Experimental results

compound	cell volume V (experimental) [Å³]
Ni3C (trigonal, R-3c, hexagonal axes, Z = 6)	236.3
HgH8C4S4N6 (Pca21, Z = 4, 293 K, diffraction)	1215
Li (fcc, Fm-3m, 4 atoms per cell, 79 K)	83.97
NbSe2 (2Ha-NbS2 type, P63/mmc, 6 atoms per cell, 298 K)	128.9